crystal	symmetry	system	method	remark	result	expt.
orthorhombic BaBi₂Cu	Cmcm, #63	-	r2SCAN+rVV10	-	wavelength of the reflectance dip 520 nm; reflectivity at the bottom of the spectral dip 41 %	-
monoclinic C₁₂H₁₀CrO₃S	P2₁, #4	-	r2SCAN+rVV10	-	H–C nearest-neighbor distance 1.08 Å; C–O nearest-neighbor distance 1.16 Å; smallest carbon–carbon separation d_min 1.40 Å; Cr–C nearest-neighbor distance 1.81 Å; C–S nearest-neighbor distance 1.83 Å	-
Ca7IrN6	Ibam	-	r²SCAN	-	E above hull 86 meV per atom; cohesive energy per atom 4.40 eV/atom; calculated density 4.12 g/cm³; formation energy per atom including spin-orbit coupling -0.797 eV/atom	-
hexagonal B₂Tb	P6/mmm, #191	-	DFT-LDA	-	mean atomic volume 11.7 Å³/atom	volume = 12.20 Å³/atom (diffraction)
tetragonal double perovskite Ba₂HoO₆Ta	-	valence-band holes	r2SCAN with spin–orbit coupling	-	peak relaxation-time-normalized power factor at 300 K 37 ×10¹⁰ W/(m K² s); peak relaxation-time-normalized power factor at 600 K 63 ×10¹⁰ W/(m K² s); peak relaxation-time-normalized power factor at 900 K 75 ×10¹⁰ W/(m K² s)	-
KSb	P21/c	-	r2SCAN+rVV10	-	calculated minimum direct energy gap 0.96 eV	band gap = 0.9 eV
Li₂Se(110) with a ScNbO₄(110) overlayer	-	-	r2SCAN+rVV10 with HSE06 band edges	-	VBO (ScNbO₄ relative to Li₂Se) -2.44 eV; CBO (ScNbO₄ relative to Li₂Se) -0.983 eV	-
hexagonal Ce₈CoGa₃	P6₃mc, #186	-	r²SCAN	-	mean atomic volume 24.9 Å³/atom	-
Hf2ZrNi4Bi4	I-42m	-	r²SCAN	-	constant-volume specific heat (Cv, 298 K) 0.172 J/g·K	-
hexagonal HfMoP	P6̄2m, #189	-	r²SCAN	-	Fermi-level DOS including spin-orbit effects 0.33 per eV per atom	-
orthorhombic B₄Co₃Cr₃	Amm2, #38	-	r2SCAN with spin–orbit coupling	-	spin magnetization 0.36 T	-
tetragonal BeSe	P4/nmm, #129	-	r2SCAN+rVV10 shifted to the HSE06 gap	-	RI at 589 nm (polarization ⊥ c) 2.42; refractive index at 589 nm for light polarized along c 2.30	-
Rb3CaPb2F9	P-3m1	-	r²SCAN	-	n(Rb 4p) per atom summed over filled states 6.0; DOS-weighted average of E − E_VBM over occupied Rb 4p states -10.21 eV; n(Pb 6s) per atom summed over filled states 1.9; DOS-weighted average of E − E_VBM over occupied Pb 6s states -5.00 eV; n(Pb 6p) per atom summed over filled states 0.7; DOS-weighted average of E − E_VBM over occupied Pb 6p states -4.21 eV	-
ZrRhAs	F-43m	-	r²SCAN	-	E(VB) − E(VB−1) 0.00 eV	-
Ba3WO6	P-1	electrons	HSE06 with spin–orbit coupling	-	thermopower at 900 K for a doping level of 1e+18 cm⁻³ -707 μV K⁻¹; thermopower at 900 K for a doping level of 1e+19 cm⁻³ -509 μV K⁻¹; thermopower at 900 K for a doping level of 1e+20 cm⁻³ -313 μV K⁻¹; thermopower at 900 K for a doping level of 1e+21 cm⁻³ -134 μV K⁻¹	-
orthorhombic As₃TeY₄	Pmmm, #47	-	r2SCAN+rVV10	-	density of states at the Fermi level 0.23 per eV per atom	-
tetragonal Ba₃N₂OZn	P4/mmm, #123	-	B1WC	-	calculated bandgap 1.37 eV	-
cubic Hf₃Ni₃Sb₄	I4̄3d, #220	-	r²SCAN	-	n(Sb 5p) per atom summed over filled states 3.7; DOS-weighted average of E − E_VBM over occupied Sb 5p states -3.53 eV	-
monoclinic Cr₅HfP₃	P2₁/m, #11	-	r²SCAN	-	Hf 5d PDOS at E_F (states/eV/Hf atom) 0.65; Cr 3d PDOS at E_F (states/eV/Cr atom) 0.81; P 3p PDOS at E_F (states/eV/P atom) 0.11	-
rhombohedral BaIPb	R3̄m, #166	-	r2SCAN+rVV10	-	smallest lead–lead separation d_min 3.12 Å; Ba–I nearest-neighbor distance 3.41 Å	-
hexagonal In₃Sn₃Y₁₀(101̄1) slab	P6̄2m, #189	terminated by half a layer of YIn, with Y beneath	r²SCAN	-	γ_surf 1.19 J/m2	-
monoclinic Cu₃KTe₂	C2/m, #12	-	r2SCAN shifted to the HSE06 gap	-	real part of the refractive index for E ∥ b at 589 nm 3.14; 589 nm refractive index for polarization 33° off the c-axis 3.13; RI at 589 nm (vibration direction 54° from a) 3.31	-
rhombohedral F₆HgSr	R3̄m, #166	-	r2SCAN shifted to the HSE06 gap	-	RI at 589 nm (polarization ⊥ c) 3.01; refractive index at 589 nm for light polarized along c 4.30	-
Ta4MoS10	Cm	-	r2SCAN+rVV10	metallic, and in good metals electrons carry most of the heat	B/G 1.57; speed of sound (longitudinal) 3.94 km s⁻¹; transverse sound velocity 2.31 km s⁻¹; mean sound speed 2.56 km s⁻¹; Debye temp. 284 K; amorphous limit of the lattice thermal conductivity 0.66 W/(m K)	-